{"compound": "ordered Hg₀.₅Zn₀.₅I₂", "space_group": "No. 15", "method": "DFT-HSE06", "calculated least direct gap [eV]": 2.54, "calculated band gap with spin-orbit coupling [eV]": 2.21}
{"compound": "KSi₂N₃", "space_group": "No. 60", "method": "DFT-r2SCAN", "calculated least direct gap [eV]": 4.54}
{"compound": "BaI2", "space_group": "Fm-3m", "method": "r2SCAN+rVV10", "calculated least direct gap [eV]": 3.88}
{"compound": "nickel chromate", "space_group": "No. 63", "method": "DFT-HSE06", "calculated least direct gap [eV]": 3.08}
{"compound": "KNa₂BP₂", "space_group": "No. 139", "method": "DFT-HSE06", "calculated least direct gap [eV]": 2.50}
{"compound": "MgGa₂As₂S₄", "space_group": "No. 166", "method": "DFT-HSE06", "calculated least direct gap [eV]": 0.60}
{"compound": "IrTeI", "space_group": "No. 156", "method": "DFT-HSE06", "calculated least direct gap [eV]": 1.60, "calculated band gap with spin-orbit coupling [eV]": 0.98}
{"compound": "beryllium silicon nitride", "space_group": "No. 29", "method": "DFT-HSE06", "calculated least direct gap [eV]": 5.76, "density [g/cm³]": 3.27, "energy above competing phases [meV/atom]": -139, "experiment": "BeSiN2 (wurtzite, P63mc): density = 3.24 g/cm³ (calculated from lattice parameters, X-ray)"}
{"compound": "cadmium telluromolybdate", "space_group": "No. 113", "method": "DFT-HSE06", "calculated least direct gap [eV]": 4.47, "calculated band gap with spin-orbit coupling [eV]": 4.35, "experiment": "band gap = 3.59 eV (tetragonal)"}
{"compound": "La₂TaON₃", "space_group": "No. 107", "method": "DFT-HSE06", "calculated least direct gap [eV]": 1.79}
{"compound": "Na2PdAs2", "space_group": "Cmcm", "method": "DFT-HSE06", "calculated least direct gap [eV]": 1.08}
{"compound": "KCaBi", "space_group": "No. 216", "method": "DFT-HSE06", "calculated least direct gap [eV]": 1.48}
{"compound": "ZnNiMn₃O₈", "space_group": "No. 1", "method": "DFT-PBE", "calculated least direct gap [eV]": 0.83}
{"compound": "barium magnesium carbonate", "space_group": "No. 167", "method": "DFT-HSE06", "calculated least direct gap [eV]": 6.28}
{"compound": "columbite titanium dioxide", "system": "spin polarization neglected", "method": "r2SCAN+U", "calculated least direct gap [eV]": 3.20, "experiment": "TiO2 (anatase, I41/amd): smallest direct gap = 3.5 eV"}
{"compound": "cadmium tetraphosphide", "space_group": "No. 14", "method": "DFT-HSE06", "calculated least direct gap [eV]": 1.22, "density [g/cm³]": 3.80, "experiment": "band gap = 0.91 eV, density = 3.9 g/cm³ (monoclinic)"}
{"compound": "Be2ZrF8", "space_group": "I-4", "method": "DFT-HSE06", "calculated least direct gap [eV]": 8.12}
{"compound": "CuMnO(PO₄)", "space_group": "No. 15", "method": "DFT-r2SCAN", "calculated least direct gap [eV]": 0.24}
{"compound": "monoclinic gallium(III) selenide", "method": "DFT-HSE06", "calculated least direct gap [eV]": 1.94, "experiment": "band gap = 1.98 eV (β, 300 K, electrical)"}
{"compound": "SrCdAs₂O₇", "space_group": "No. 2", "method": "DFT-r2SCAN", "calculated least direct gap [eV]": 3.53}
{"compound": "SbAsO₄", "space_group": "No. 11", "method": "DFT-HSE06", "calculated least direct gap [eV]": 4.69}
{"compound": "In₅P₃S₂Br₂", "space_group": "No. 44", "method": "DFT-HSE06", "calculated least direct gap [eV]": 1.85}
{"compound": "Li₂BaBeAs₂", "space_group": "No. 12", "method": "DFT-HSE06", "calculated least direct gap [eV]": 1.82}
{"compound": "T2-MgAl₂C₂", "space_group": "No. 164", "method": "DFT-HSE06", "calculated least direct gap [eV]": 3.84}
{"compound": "Cs2SnSe3", "space_group": "C2/m", "method": "DFT-HSE06", "calculated least direct gap [eV]": 2.78}
{"compound": "NiFeP₂S₂", "space_group": "No. 14", "method": "DFT-HSE06", "calculated least direct gap [eV]": 0.72}
{"compound": "sodium hydrogen selenide", "space_group": "No. 40", "method": "DFT-HSE06", "calculated least direct gap [eV]": 3.73}
{"compound": "sodium peroxide", "space_group": "No. 189", "method": "DFT-HSE06", "calculated least direct gap [eV]": 4.45}
{"compound": "LiLaMgSb₂", "space_group": "No. 156", "method": "DFT-HSE06", "calculated least direct gap [eV]": 1.67}
{"compound": "CuAu-ordered copper indium sulfide", "method": "DFT-HSE06", "calculated least direct gap [eV]": 1.12, "experiment": "CuInS2 (tetragonal, I-42d): band gap = 1.5 eV (direct)"}
{"compound": "CsKHfCl₆", "space_group": "No. 215", "method": "DFT-HSE06", "calculated least direct gap [eV]": 5.50}
{"compound": "BaSr2HfB2O8", "space_group": "P-3m1", "method": "DFT-HSE06", "calculated least direct gap [eV]": 5.45, "density [g/cm³]": 6.19, "energy above competing phases [meV/atom]": 115}